We ran PET-OMAD-S (machine-learned potential) on Zn2HgTe3 (P3m1) and found that its bulk modulus B0 is 46 GPa.
When Ga vacancy in Y4Ga2O9 (P21/c) (site 4e at 0.09 0.67 0.39) is calculated with r²SCAN with HSE06 band edges (remark: further charges may be stable), the number of singly occupied orbitals in the +3 charge state is 0.00, the number of singly occupied orbitals in the +2 charge state is 1, the number of singly occupied orbitals in the +1 charge state is 0.00, the number of singly occupied orbitals in the 0 charge state is 1, the number of singly occupied orbitals in the -1 charge state is 0.00 and the number of singly occupied orbitals in the -2 charge state is 1.
We ran r²SCAN on TiZn (Pmma) and found that its interband imaginary permittivity ε″ at 3 eV is 13 and its interband imaginary permittivity ε″ at 5 eV is 5.6.
When the CuNiSc2 (211) surface (Fm-3m) (spin-unpolarized) is calculated with r²SCAN+rVV10, the surface energy σ is 1.8 J m⁻².
We ran r²SCAN on FeTa3 (P4/mmm) and found that its elastic tensor component C11 is 296 GPa, its elastic tensor component C12 is 163 GPa, its elastic tensor component C13 is 160 GPa, its elastic tensor component C33 is 270 GPa, its elastic tensor component C44 is 88.4 GPa and its elastic tensor component C66 is 69.2 GPa.
When AuSbAs2 (C2/m) is calculated with r²SCAN, the principal EFG component Vzz at the Sb site is -13.4 ×10²¹ V/m², the ηQ(Sb) is 0.27, the unsigned quadrupole coupling constant (QCC) of Sb is 175 MHz, the highest pure quadrupole resonance frequency of antimony is 51.9 MHz, the principal EFG component Vzz at the As site is 6.04 ×10²¹ V/m² and the ηQ(As) is 0.57.
We ran r²SCAN on AlNb4Sb2 (I4/mcm) and found that its bulk modulus B0 is 127 GPa.
When Ca3Al2As4 (C2/c) (+2.4% biaxial strain in the (010) plane) is calculated with HSE, the calculated minimum vertical band gap is 1.848 eV, the E_strain is 8.681 meV atom⁻¹ and the average in-plane normal stress (+ tensile, − compressive) is 2.182 GPa.
We ran r²SCAN+rVV10 on AgTi3Te6 (R-3) and found that its density of electronic states at εF is 0.48 per eV per atom.
When the (Nb_Hf–Zr_Hf) defect complex in monoclinic hafnium(IV) oxide is calculated with HSE, the total magnetic moment in charge state +1 is 0 Bohr magnetons, the total magnetic moment in charge state 0 is 1 Bohr magnetons and the total magnetic moment in charge state -1 is 2 Bohr magnetons.
We ran GGA-PBEsol on AlZn2Y4Li (R-3m) and found that its density of states within about 0.2 eV of the Fermi energy is 1.031 states/eV per atom, its Hill shear modulus is 31.51 GPa, its VRH-averaged elastic modulus E is 79.57 GPa, its c11 is 109.1 GPa, its c12 is 34.43 GPa and its c13 is 25.00 GPa.
We ran LAK on CuBaTeF (P4/nmm) and found that its lattice parameter along the a axis is 4.481 angstrom and its unit-cell parameter c is 9.595 angstrom. When it is measured, a = 4.43, c = 9.371 Å (cell quoted from ICSD entry 245624).
When Mg2VSbO6 (R3) is calculated with r²SCAN, the largest sphere-integrated spin magnetic moment is 1.51 Bohr magnetons.
When BiAgSrTe3 (P21/m) is calculated with r²SCAN+rVV10, the closest Ag–Ag contact distance is 2.87 angstrom, the closest Ag–Te contact distance is 2.90 angstrom, the closest Bi–Te contact distance is 3.09 angstrom and the closest Sr–Te contact distance is 3.37 angstrom.
When Tm5Sb3 (Pnma) is calculated with r²SCAN+rVV10, the electron population outside the atomic regions per formula unit is 0.16.
When alpha-bismuth sesquioxide is calculated with HSE, the calculated Eg^dir is 3.59 eV. Measurements on Bi2O3 (β, tetragonal, P-421c) find a band gap of 2.58 eV.
We ran r²SCAN on AlZr4C2 (Cmcm) and found that its density is 5.89 g/cm3, its formation energy with respect to competing phases is 62 meV atom⁻¹, its cohesive energy per atom is 6.67 eV/atom and its DOS at the Fermi level is 0.45 per eV per atom.
When the Na_i defect in α-quartz silicon(IV) oxide (P3221) is calculated with r²SCAN, the metastable donor level (1+/0) above Ev is 6.42 eV.
When the AuP10 (-111) surface (P-1) (terminated by Au2P over 2 P) is calculated with r²SCAN+rVV10, the direction-averaged surface stress (tensile positive) is 0.1 N/m.
When conduction electrons in half-Heusler NiLuSb is calculated with r²SCAN + spin-orbit coupling (remark: The undoped crystal's own electrons and holes change the coefficient by 10 μV/K or more up to 10¹⁸ per cm³ at 300 K, up to 10¹⁹ at 600 K and up to 10²⁰ at 900 K, and the second set's often at heavier doping and lower temperature too. Those values, of which some even have their sign reversed, hang on the gap, and on giving electrons and holes the same relaxation time. HSE06 gives these bands a gap of 0.31 eV), the thermoelectric power at 900 K and a carrier density of 1e+18 cm⁻³ is 30 uV/K, the thermoelectric power at 900 K and a carrier density of 1e+19 cm⁻³ is -11 uV/K, the thermoelectric power at 900 K and a carrier density of 1e+20 cm⁻³ is -237 uV/K and the thermoelectric power at 900 K and a carrier density of 1e+21 cm⁻³ is -143 uV/K.
We ran GGA-PBEsol on MoNb2TaC4 (Pmm2) and found that its lowest zone-center optical phonon frequency (negative if imaginary) is 96.58 1/cm.
When CaAsF5 (P21/c) is calculated with r²SCAN + spin-orbit coupling, the magnitude of the valence-band spin splitting is 0.00 meV, the valence-band spin-splitting coefficient α is 0.00 eV Å, the conduction-electron spin splitting is 0.00 meV and the spin-splitting coefficient αCB is 0.00 eV Å.
We ran r²SCAN on Os4SmB4 (P42/n) and found that its principal EFG component Vzz at the B site is 1.50 ×10²¹ V/m², its unsigned quadrupole coupling constant (QCC) of B is 1.47 MHz and its highest pure quadrupole resonance frequency of boron is 0.753 MHz.
When Zr2Ni2GaSb (I-42d) is calculated with HSE06 + spin-orbit coupling, the undoped thermopower S at 600 K with relaxation time inversely proportional to the DOS is -562 uV/K and the undoped thermopower S at 900 K with relaxation time inversely proportional to the DOS is -406 uV/K.